Calculated properties

* LuNiO3 (Pnma): r2SCAN atomic volume 10.2 Å3/atom; vs experimental value: LuNiO3 (P21/c): volume 10.31 Å³/atom (diffraction)
* Au<sub>8</sub>Zr (No. 139): r2SCAN atomic volume 18.0 Å3/atom
* Cu<sub>2</sub>Ga<sub>2</sub>SeTe<sub>3</sub> (No. 38): PBEsol (remark: doubtful: it relaxed to a cell whose proportions differ from the given one's by over 8%) atomic volume 25.6 Å3/atom
* F<sub>7</sub>O<sub>5</sub>V<sub>4</sub> (No. 1): r²SCAN+U atomic volume 12.4 Å3/atom
* As<sub>6</sub>Sc<sub>5</sub>Y (No. 12): r2SCAN atomic volume 21.2 Å3/atom
* La<sub>2</sub>Pd<sub>3</sub>Si<sub>5</sub> (No. 72): r2SCAN atomic volume 18.1 Å3/atom
* Li4MoO5 (P-1): r2SCAN atomic volume 8.8 Å3/atom; vs experimental value: volume 8.91 Å³/atom (diffraction)
* Ir<sub>7</sub>NiTa<sub>4</sub> (No. 12): r2SCAN atomic volume 15.0 Å3/atom
* As<sub>2</sub>Dy<sub>2</sub>Ni (No. 194): r2SCAN atomic volume 20.4 Å3/atom
* CTa<sub>2</sub> (No. 186): PBEsol atomic volume 13.7 Å3/atom; vs experimental value: CTa2 (P-3m1): volume 13.77 Å³/atom (293 K, diffraction)
* C<sub>15</sub>H<sub>15</sub>Cl<sub>2</sub>N<sub>5</sub>OPd (No. 2): r²SCAN+rVV10 atomic volume 10.6 Å3/atom
* PdRh<sub>5</sub>Zn<sub>6</sub> (No. 65): r2SCAN atomic volume 13.4 Å3/atom
* Ti2Ta3 (R-3m): SevenNet-0 (machine-learned potential) atomic volume 17.9 Å3/atom
* Pd8GeTe2 (R3c): r2SCAN atomic volume 16.4 Å3/atom
* SbOF (P21): rVV10 atomic volume 16.2 Å3/atom; vs experimental value: SbOF (Pnma): volume 16.62 Å³/atom (diffraction)
* PtSnYb (No. 189): r2SCAN atomic volume 21.5 Å3/atom